Laboratory data

Pu5Si3 (tetragonal, I4/mcm, 32 atoms per cell) | lab-measured | unit cell volume 708 Å³
K4Ge23 (Pm-3n, Z = 2, diffraction) | lab-measured | unit cell volume 1230 Å³